According to PBEsol, L10 CuPd (remark: doubtful) has a mean density of states in a window of roughly ±0.4 eV centred on EF of 0.647 states/eV per atom.

According to r2SCAN, Co₄ScSi₄Zr (space group No. 65) has a mean density of states in a window of roughly ±0.4 eV centred on EF of 0.480 states/eV per atom.

According to LDA, Ga₂NPV₄ (space group No. 164) (1/1 superlattice) has a mean density of states in a window of roughly ±0.4 eV centred on EF of 0.839 states/eV per atom.

At the PBEsol level, W (space group Im-3m) shows a mean density of states in a window of roughly ±0.4 eV centred on EF of 0.482 states/eV per atom, a modulus of rigidity (Hill average) of 157.2 GPa, an isotropic Young's modulus in the Voigt–Reuss–Hill (VRH) scheme of 406.3 GPa, an elastic tensor component C11 of 548.4 GPa, an elastic tensor component C12 of 214.9 GPa and an elastic tensor component C44 of 151.1 GPa. Experimentally, it has a shear modulus of 160.6 GPa (293 K), a Young's modulus of 410 GPa (bcc, 293 K), a C11 of 522.4 GPa (single crystal, 300 K), a C12 of 198 GPa (bcc) and a C44 of 160.8 GPa (295 K, ultrasonic interferometry).